Calculations on BaMnAgAs2 (space group I-4m2) with r2SCAN + SOC yield a magnetic anisotropy constant of -0.29 MJ/m³, a magnetic anisotropy energy of -0.22 meV per magnetic atom and a spin magnetisation of 0.39 T. Calculations on V4Cr3Ru2 (space group P-3m1, #164) with r2SCAN + SOC yield a magnetic anisotropy constant of 0.40 MJ/m³ and a magnetic anisotropy energy of 0.043 meV per magnetic atom. With r2SCAN + SOC, we obtain for CaMnIn2Cl6 (space group R-3, #148) a magnetic anisotropy constant of -0.021 MJ/m³ and a magnetic anisotropy energy of -0.035 meV per magnetic atom. Calculations on FeRuAl2 (space group P4/mmm) with r2SCAN + SOC yield a magnetic anisotropy constant of 1.58 MJ/m³ and a magnetic anisotropy energy of 0.51 meV per magnetic atom. With r2SCAN + SOC, we obtain for NiPdPt2 (space group P4/mmm) a magnetic anisotropy constant of 2.76 MJ/m³, a magnetic anisotropy energy of 0.98 meV per magnetic atom, a magnetic anisotropy field of 20 T, a magnetic hardness parameter of 5.38, a bound on the energy product of 24 kJ/m³ and a spin magnetisation of 0.35 T. Calculations on ScHfFeRu (space group P4mm, #99) with r2SCAN + SOC yield a magnetic anisotropy constant of 0.60 MJ/m³ and a magnetic anisotropy energy of 0.24 meV per magnetic atom. With r2SCAN + SOC, we obtain for SrMnF5 (space group C2/c, #15) a magnetic anisotropy constant of 0.65 MJ/m³ and a magnetic anisotropy energy of 0.46 meV per magnetic atom. With r2SCAN + SOC, we obtain for Fe5Rh6Zn (space group Immm) a magnetic anisotropy constant of 0.15 MJ/m³, a magnetic anisotropy energy of 0.030 meV per magnetic atom, a magnetic anisotropy field of 0.23 T, a magnetic hardness parameter of 0.27, a bound on the energy product of 260 kJ/m³ and a spin magnetisation of 1.63 T. With r2SCAN + SOC, we obtain for K2RaIrO4 (space group I-4m2) a magnetic anisotropy constant of 13.9 MJ/m³ and a magnetic anisotropy energy of 13 meV per magnetic atom. With r2SCAN + SOC, we obtain for Fe7B3 (space group P63mc, #186) a magnetic anisotropy constant of -1.65 MJ/m³, a magnetic anisotropy energy of -0.14 meV per magnetic atom and a spin magnetisation of 1.96 T. With r2SCAN + SOC, we obtain for CoIr2Zn (space group R3m, #160) a magnetic anisotropy constant of -6.68 MJ/m³, a magnetic anisotropy energy of -2.2 meV per magnetic atom and a spin magnetisation of 0.57 T. Calculations on Ni5Rh2Cu (space group I4/mmm, #139) with r2SCAN + SOC yield a magnetic anisotropy constant of 1.37 MJ/m³, a magnetic anisotropy energy of 0.11 meV per magnetic atom, a magnetic anisotropy field of 5.2 T, a magnetic hardness parameter of 1.97, a bound on the energy product of 89 kJ/m³ and a spin magnetisation of 0.67 T. With r2SCAN + SOC, we obtain for MgCoP (space group Pnma, #62) a magnetic anisotropy constant of 0.21 MJ/m³ and a magnetic anisotropy energy of 0.051 meV per magnetic atom. Calculations on CrTi3Te6 (space group R-3) with r2SCAN + SOC yield a magnetic anisotropy constant of -3.86 MJ/m³, a magnetic anisotropy energy of -1.6 meV per magnetic atom and a spin magnetisation of 0.27 T. With r2SCAN + SOC, we obtain for Li3Cr3SiO8 (space group R-3m) a magnetic anisotropy constant of 0.24 MJ/m³ and a magnetic anisotropy energy of 0.067 meV per magnetic atom. With r2SCAN + SOC, we obtain for Fe2Ni9Rh (space group P4/mmm, #123) a magnetic anisotropy constant of -1.34 MJ/m³, a magnetic anisotropy energy of -0.10 meV per magnetic atom and a spin magnetisation of 1.22 T. Experimentally, Co0.5Mn0.5B (alloy, Pnma) has a saturation moment per atom of 0.4245 μB (VSM). With r2SCAN + SOC, we obtain for MnCoB2 (space group Amm2) a magnetic anisotropy constant of 0.68 MJ/m³, a magnetic anisotropy energy of 0.070 meV per magnetic atom, a magnetic anisotropy field of 1.4 T, a magnetic hardness parameter of 0.74, a bound on the energy product of 307 kJ/m³ and a spin magnetisation of 1.24 T. With r2SCAN + SOC, we obtain for Na4Bi3MnS8 (space group R-3m, #166) a magnetic anisotropy constant of 0.045 MJ/m³, a magnetic anisotropy energy of 0.10 meV per magnetic atom and a spin magnetisation of 0.13 T. Calculations on TiAgAl (space group Imma, #74) with r2SCAN + SOC yield a magnetic anisotropy constant of 0.10 MJ/m³, a magnetic anisotropy energy of 0.033 meV per magnetic atom, a magnetic anisotropy field of 0.79 T, a magnetic hardness parameter of 1.09, a bound on the energy product of 22 kJ/m³ and a spin magnetisation of 0.33 T. With r2SCAN + SOC, we obtain for V2MnIr3 (space group Cmmm) a magnetic anisotropy constant of 10.5 MJ/m³, a magnetic anisotropy energy of 1.8 meV per magnetic atom and a spin magnetisation of 0.18 T. With r2SCAN + SOC, we obtain for BaMgMnTe3 (space group Cmcm, #63) a magnetic anisotropy constant of 0.10 MJ/m³ and a magnetic anisotropy energy of 0.12 meV per magnetic atom. With r2SCAN + SOC, we obtain for KMnF3 (space group I4/mcm, #140) a magnetic anisotropy constant of 0.0016 MJ/m³ and a magnetic anisotropy energy of 0.0007 meV per magnetic atom.